Calculations on Mg on Cu's site in delafossite CuRhO2 [R-3m] (in the growth that favours it most) with r2SCAN with HSE06 band edges (remark: further charges may be stable) yield a formation energy for EF in the middle of the band gap of 2.34 eV. Calculations on CsAlCr2O8 [C2/m] with HSE06 yield a calculated band-gap energy of 3.7 eV. Calculations on mohite (Cu2SnS3) (at 9 GPa) with PBEsol yield a wavenumber of the lowest-lying optical phonon at the Brillouin zone centre (negative if imaginary) of 38.98 cm^-1. Calculations on GaN (+3% biaxial strain in the (11-20) plane) with r2SCAN yield a cell length a of 3.243 Å, a cell length c of 5.339 Å, a mass per unit volume of 5.856 g/cm^3, a mean nearest-neighbor separation of 1.963 Å, a distance from gallium to the closest atom in its first coordination shell of 1.963 Å and a maximum first-shell Ga–neighbour separation r_max of 1.997 Å. As measured, unstrained GaN (hexagonal, P63mc) has a density of 6.1 g/cm³ (293 K). As measured, unstrained GaN (wurtzite, P63mc) has a = 3.19, c = 5.189 Å (298 K). Calculations on Co6NiRh [Amm2] with r2SCAN yield a D(EF) of 0.85 per eV per atom. Calculations on RbK4CuBi2 [R-3m] with M06-HF yield a calculated band-gap energy of 4.6 eV. Calculations on Na3Ho3SnS8 [R-3m] with r2SCAN (remark: 4f levels left out) yield a calculated min. direct gap of 1.16 eV, a calculated fundamental gap including spin–orbit effects of 1.10 eV and a calculated lowest direct energy gap with spin–orbit effects of 1.10 eV. Calculations on Si substituting for Al in MgAl2Se4 [R-3m] with r2SCAN+rVV10 with HSE06 band edges yield a number of singly occupied orbitals in the +1 charge state of 0.00, a number of singly occupied orbitals in the 0 charge state of 1 and a number of singly occupied orbitals in the -1 charge state of 0.00. With PBEsol, we obtain for CaV2O6 [C2/m] a bulk modulus B of 24 GPa. Experiment gives it a bulk modulus of 49.1 GPa (powder, high-pressure synchrotron X-ray diffraction). Calculations on the bismuth selenide/lead iodide vdW heterojunction with r2SCAN+rVV10 yield a binding energy per unit area of 10.25 meV Å⁻² and an interlayer spacing of 3.563 Å. With a dielectric-dependent hybrid + SOC, we obtain for Na0.5Ag0.5TaO3/NaTaO3 on KTaO3(001) (remark: this method failed a lab check: barrier for electrons) a conduction band step from Na0.5Ag0.5TaO3 to NaTaO3 of 0.0492 eV. Calculations on a-AsSbTe (atomic ratio As:Sb:Te = 7:7:86) with r2SCAN+rVV10 (remark: a learned potential made the glass) yield a harmonic vibrational heat capacity per unit mass at 100 K of 0.172 kJ/(kg K), a harmonic vibrational heat capacity per unit mass at 150 K of 0.187 kJ/(kg K), a harmonic vibrational heat capacity per unit mass at 200 K of 0.193 kJ/(kg K), a harmonic vibrational heat capacity per unit mass at 250 K of 0.196 kJ/(kg K), a harmonic vibrational heat capacity per unit mass at 300 K of 0.198 kJ/(kg K) and a harmonic vibrational heat capacity per unit mass at 400 K of 0.200 kJ/(kg K). Calculations on CaCu2Ga5 [Immm] with r2SCAN yield a second-order elastic constant C11 of 133 GPa, a second-order elastic constant C12 of 51.9 GPa, a second-order elastic constant C13 of 30.4 GPa, a second-order elastic constant C22 of 158 GPa, a second-order elastic constant C23 of 58.0 GPa and a second-order elastic constant C33 of 135 GPa. Calculations on CdAu2I4 [I-4] with r2SCAN+rVV10 shifted to the HSE06 gap yield a static refractive index n(0) of 2.38, an electronic contribution to the dielectric constant of 5.68, a n at 589 nm of 2.67, a Δn(λ → ∞) of 0.010, an optical birefringence at 589 nm of 0.029 and a direct absorption onset at α = 1 μm⁻¹ of 1.97 eV. Calculations on ScCoSb [P-62m] with r2SCAN yield a second-order elastic constant C11 of 153 GPa, a second-order elastic constant C12 of 65.4 GPa, a second-order elastic constant C13 of 80.9 GPa, a second-order elastic constant C33 of 196 GPa and a second-order elastic constant C44 of 68.1 GPa. Calculations on a (331) slab of Co2ZrGe [Fm-3m] with r2SCAN yield a surface energy σ of 2.2 J/m^2.